Simulation summary

HSE06 run on Al4NP2As (space group P-4m2) finished: volume = 17.8 Å³/atom
r2SCAN run on intermetallic Mn7Ir (space group Fm-3m) finished: volume = 13.9 Å³/atom
r2SCAN run on TcFe2B (technetium iron boride) (space group Cmcm) finished: shear modulus = 138 GPa, Young's modulus = 347 GPa
HSE06 + SOC run on Zn2Sr2O2TeS (space group P3m1), holes in the valence band finished: highest power factor over relaxation time (300 K) = 4.5 ×10¹⁰ W/(m K² s), highest power factor over relaxation time (600 K) = 7.8 ×10¹⁰ W/(m K² s), highest power factor over relaxation time (900 K) = 11 ×10¹⁰ W/(m K² s)
r2SCAN+D3(BJ) run on 3R-NbSe2, +1% biaxial strain parallel to (0001) finished: strain normal to the (0001) plane = -0.443 %
r2SCAN run on ScNbCo2Sb2 (scandium niobium cobalt antimonide) (space group Pmn21) finished: electrons per atom (filled shells, Sc 3d) = 2.0, band centre from the valence band top (filled shells, Sc 3d) = -1.81 eV, electrons per atom (filled shells, Nb 4d) = 4.3, band centre from the valence band top (filled shells, Nb 4d) = -2.39 eV, electrons per atom (filled shells, Co 3d) = 8.0, band centre from the valence band top (filled shells, Co 3d) = -1.48 eV
PBEsol run on scheelite-type MoSrO4 (space group I41/a), +0.75% biaxial strain parallel to (001) (remark: without LO-TO splitting) finished: top optical phonon = 884 cm-1; vs experiment: unstrained MoSrO4 (I41/a): highest zone-centre phonon = 887 cm⁻¹ (powder, Raman)
r2SCAN run on Ca2Co3Rh2B4 (calcium cobalt rhodium boride) (space group Fmmm) finished: interband ε2 (3 eV) = 11, interband ε2 (5 eV) = 6.5
HSE06 run on C2H5CuINS (space group P31c) finished: theoretical least direct gap = 2.57 eV, theoretical band gap with spin-orbit coupling = 2.47 eV, theoretical least direct gap with spin-orbit coupling = 2.47 eV
r2SCAN run on orthorhombic perovskite NbSrO3, temperature: 600 K finished: median free path (heat carriers) = 1.8 nm, median speed (heat carriers) = 3.0 km/s, median lifetime (heat carriers) = 0.62 ps
r2SCAN+D3(BJ) run on NbReSe4 (space group Pm) finished: mean distance from the Re site to its 6 nearest neighbours = 2.517 Å
r2SCAN + SOC run on gamma-AlLiO2 finished: valence spin splitting = 0.00 meV, conduction spin splitting = 0.00 meV
r2SCAN+rVV10 run on Al(111)/K3P(0001) (remark: this method failed a lab check: work of separation) finished: work of separation = 0.46 J/m²
r2SCAN run on Ti4AuZn3 (space group Pmma) finished: states at the Fermi level = 0.49 per eV per atom
r2SCAN run on CaCuF6 (calcium copper fluoride) (space group R-3m) finished: mean Bader basin volume (Ca) = 11.9 Å³, mean Bader basin volume (Cu) = 6.4 Å³, mean Bader basin volume (F) = 12.1 Å³
r2SCAN+rVV10 run on Pd4S(001)/Cu(100) finished: work of separation = 3.60 J/m², shortest distance across = 2.45 Å, contact potential = 0.143 eV
HSE06 run on Cs2Y2US6 (space group C2/m) finished: theoretical band gap = 2.84 eV
r2SCAN+rVV10 run on SrY2Se3 (strontium yttrium selenide) (space group Immm) finished: resistivity times mean free path along worst axis = 21.4 ×10⁻¹⁶ Ω m²
r2SCAN run on ZrNi on InAlP2(001) finished: interface energy = -0.80 J/m²
r2SCAN run on Ni3B (nickel boride) (space group I-4) finished: mean Bader basin volume (Ni) = 9.6 Å³, mean Bader basin volume (B) = 7.3 Å³
r2SCAN + SOC run on intermetallic Hf2Cr3Ir (space group P63/mmc) finished: orbital moments (spins along [210], Hf) = 0.001 μB, orbital moments (spins along [210], Cr) = -0.037 μB, orbital moments (spins along c, Cr) = -0.036 μB, orbital moments (spins along c, Ir) = 0.010 μB
PBE run on GdCd4O10B3 (space group Cm) finished: theoretical least direct gap = 2.09 eV
r2SCAN+rVV10 run on intermetallic HfFePd6 (space group P4/mmm) finished: volume = 14.9 Å³/atom
HSE06 + SOC run on LiGaRh4O8 (lithium gallium rhodium oxide) (space group F-43m), mobile electrons finished: highest power factor over relaxation time (300 K) = 9.2 ×10¹⁰ W/(m K² s), highest power factor over relaxation time (600 K) = 25 ×10¹⁰ W/(m K² s), highest power factor over relaxation time (900 K) = 42 ×10¹⁰ W/(m K² s)